Computed values

compound  space group  case  method  result  measured
Ba$_2$OTe  P4/nmm  -3% biaxial strain in the (001) plane  SCAN0  theoretical minimum direct band gap 3.458 eV; median photon energy hν for optical transitions 7.529 eV  unstrained Ba2OTe (P4/nmm): optical gap 3.0 eV (approximate value)
InGa3S4  R3m  at 8 GPa  vdW-DF-C09  theoretical minimum direct band gap 1.579 eV  -
C$_6$H$_4$F$_8$N$_2$O$_6$  P-1  at 1 GPa  rVV10  theoretical minimum direct band gap 4.218 eV  -
Mg$_2$Cd$_3$S$_3$Se$_2$  R3m  -  hybrid DFT (HSE06)  theoretical minimum direct band gap 1.918 eV  -
BaLaCuS$_3$(010) slab  P2$_1$/m  8.1 Å film  AM05  theoretical minimum direct band gap 1.619 eV  -
ScAsO$_3$  R3m  -  hybrid DFT (HSE06)  theoretical minimum direct band gap 5.793 eV  -
Y$_2$GaAlN$_4$  C2/m  +1% uniaxial strain along [010], other dimensions held  hybrid DFT (HSE06)  theoretical minimum direct band gap 2.800 eV; E$_{strain}$ 1.174 meV atom⁻¹; uniaxial stress (tension positive) 3.368 GPa  -
InAlP$_2$  P-4m2  +3% biaxial strain in the (001) plane, other dimensions held  evGW0@PBEsol  theoretical minimum direct band gap 2.158 eV  Al0.5In0.5P (alloy, F-43m): smallest direct gap 2.69 eV (film, 5 K)
SrCaTe4  P4/nbm  (100) surface, 13.7 Å film  sX-LDA  theoretical minimum direct band gap 1.407 eV  -
vacancy-ordered double perovskite Cs$_2$PtBr$_6$  Fm-3m  -  hybrid DFT (HSE06)  theoretical minimum direct band gap 2.404 eV  optical gap 1.88 eV (powder)
CdAlSiN3  P21  -1.5% biaxial strain in the (100) plane  HSEsol  theoretical minimum direct band gap 4.329 eV; E$_{strain}$ 6.217 meV atom⁻¹; direction-averaged in-plane stress σ$_{ip}$ (positive for tension) -5.997 GPa  -
LiSrBi  P6$_3$/mmc  -  mBJ  theoretical minimum direct band gap 1.280 eV  -
SrCa$_2$Se$_3$  P-3m1  -  GAM  theoretical minimum direct band gap 2.945 eV  -
YTeF  R-3m  -  DSH  theoretical minimum direct band gap 1.974 eV  -
CaPbSn$_2$O$_6$  P4/mmm  -  HSE06@PBE  theoretical minimum direct band gap 4.394 eV  -
Cu$_4$Al$_2$InBS$_8$  C2  +1% biaxial strain in the (001) plane  hybrid DFT (HSE06)  theoretical minimum direct band gap 2.628 eV  -